DFT-r2SCAN run on orthorhombic zinc orthotitanate (Imma) finished: magnetic moment = 0.00 μB per atom
r²SCANh run on SrHgO2 (R-3m) finished: magnetic moment = 0.00 μB per atom
DFT-PBE run on rhombohedral Si3As4O12 (R3) finished: volume = 26.0 Å³ per atom
r²SCAN+rVV10 run on LiZn2GaO4 (I-4), (102) surface finished: surface semilocal ionisation energy = 6.59 eV, surface semilocal electron affinity = 4.24 eV
r²SCAN+D4 run on α-germanium selenide (Pnma) finished: density = 5.22 g/cm³, energy above competing phases = 18 meV/atom; vs experiment: density = 5.529 g/cm³ (orthorhombic)
r²SCAN+rVV10 run on orthorhombic cadmium hydroxide (Cmc2_1) finished: volume = 9.5 Å³ per atom; vs experiment: Cd(OH)2 (Cm): volume = 9.85 Å³/atom (diffraction)
r²SCAN+rVV10 run on trigonal GaAsCl (P-3m1) (remark: or more) finished: electron mass in the heaviest direction = 50 mₑ
DFT-r2SCAN run on tetragonal cesium superoxide (I4/mmm) finished: resistivity times mean free path, ρλ (in the basal plane) = 23.57 10⁻¹⁶ Ω m², resistivity times mean free path, ρλ (along c) = 8.195 10⁻¹⁶ Ω m²
PBE+D3(BJ) run on orthorhombic MoWSe4 (Pmma), 2D sheet, 4-layer finished: cleavage energy = 0.60 J/m²
DFT-r2SCAN run on rhombohedral HfSrP2 (R-3m) finished: density = 6.00 g/cm³, energy above competing phases = -62 meV/atom, states at Fermi level = 0.09 per eV per atom
DFT-r2SCAN run on hexagonal BeRu2Re3 (P-62m) finished: density = 15.73 g/cm³, cohesive energy = 6.49 eV/atom, states at Fermi level = 0.473 per eV per atom
r²SCAN+rVV10 run on tetragonal AlPbF5 (P4/nmm) finished: density = 6.75 g/cm³, energy above competing phases = 127 meV/atom, cohesive energy = 4.85 eV/atom